Crystal; Space group; Case; Theory; Remark; Result; measured
LaGeBi; Cmcm; -; r²SCAN+rVV10; -; mean interband ε2 from 800 to 2500 nm 25; -
HgSb2; I41/amd; -; r²SCAN+rVV10; -; "states at the Fermi level per eV per atom of its element (Hg 5d) 0.026; states at the Fermi level per eV per atom of its element (Sb 5s) 0.031; states at the Fermi level per eV per atom of its element (Sb 5p) 0.41"; -
MgHf2Zr3 intermetallic; P4/mmm; -; r2SCAN meta-GGA; metallic, and in good metals electrons carry most of the heat; "bulk over shear modulus 2.00; longitudinal sound speed 4.04 km/s; transverse sound speed 2.21 km/s; mean sound speed 2.47 km/s; Debye temperature 258 K; minimum lattice thermal conductivity 0.58 W/(m K)"; -
Lu2MgHfO6 (lutetium magnesium hafnium oxide); P21/c; -; r²SCANh; -; calculated band gap 6.56 eV; -
Li3Sr2C6O6N6F; P63/m; -; r2SCAN meta-GGA; -; volume 10.3 Å³/atom; volume = 10.32 Å³/atom (293 K, diffraction)
Ruddlesden-Popper SrLa2Al2O7; I4/mmm; V on Al's site; HSE06 hybrid DFT; -; "transition level above valence band (+2/+1) 1.47 eV; transition level below conduction band (+2/+1) 2.90 eV; transition level above valence band (+1/0) 2.47 eV; transition level below conduction band (+1/0) 1.91 eV"; -
iron carbide; P6322; -; r2SCAN meta-GGA; -; "largest atomic moment 2.31 μB; magnetisation 2.00 T; size of the spin polarisation at Fermi level 45 %; lead of parallel spins over the best other order 27 meV per magnetic atom"; Fe3C (cementite, Pnma): saturation magnetisation = 1.24 T
ScNi2Si2 (scandium nickel silicide); I4/mmm; -; r2SCAN meta-GGA; without LO-TO splitting; highest zone-center phonon frequency 463 cm-1; -
Na2Ca2(CO3)3; Amm2; -; r2SCAN meta-GGA; signs depend on the cell's orientation; "ions' part of the Pockels coefficient (r33) 2.13 pm/V; ions' part of the Pockels coefficient (r13) -0.55 pm/V; ions' part of the Pockels coefficient (r51) -0.46 pm/V; ions' part of the Pockels coefficient (r42) 0.00 pm/V; ions' part of the Pockels coefficient (r23) 0.05 pm/V"; -
xenotime-type scandium arsenate; -; -; r2SCAN meta-GGA; -; isochoric specific heat at 298 K 0.584 J/(g K); -
HfI4; C2/c; Se on I's site, site 8f at 0.06 0.12 0.62, in the growth that favours it most; r²SCAN+rVV10 with HSE06 band edges; -; formation energy with Fermi level in mid gap 1.23 eV; -
CsCl-type InRh; Pm-3m; -3% (001) biaxial strain, out-of-plane dimension fixed; SevenNet-0 (machine-learned potential); -; lowest optical phonon at the zone centre (negative if imaginary) 173.4 cm⁻¹; -